Within PET-OMat-S+D3(BJ) (machine-learned potential), As2O3 [R3m] is found to have a cell volume per atom of 18.0 Å^3/atom. As measured, As2O3 (P21/c) has a volume of 16.34 Å³/atom (298 K, diffraction).
monoclinic HfZr5C5 [Cm, #8] was studied in r2SCAN, where its cell volume per atom equals 14.2 Å^3/atom.
Within PBEsol, tetragonal Hf3Te [I-4, #82] is found to have a cell volume per atom of 21.4 Å^3/atom.
Within CHGNet 0.3.0 (machine-learned potential), orthorhombic TiGaSi [Cmcm, #63] ([010] axis strained uniaxially by -0.8%) is found to have a cell volume per atom of 15.3 Å^3/atom.
LaYO3 [Ibca] was studied in r2SCAN, where its cell volume per atom equals 16.6 Å^3/atom.
tetragonal Sn5Ge3O8 [P4mm, #99] (P4mm-ordered, unlike-pair fraction 17%) was studied in rev-vdW-DF2, where its cell volume per atom equals 16.6 Å^3/atom.
Within r2SCAN+rVV10, monoclinic Cr2ZrTe4 [C2/m, #12] is found to have a cell volume per atom of 26.3 Å^3/atom.
orthorhombic chromium disilicide [Fddd, #70] (biaxially strained by +2% in the (001) plane) was studied in PET-OMat-S (machine-learned potential), where its cell volume per atom equals 12.2 Å^3/atom. Experimentally, unstrained CrSi2 (P6422) has a volume of 12.02 Å³/atom (diffraction).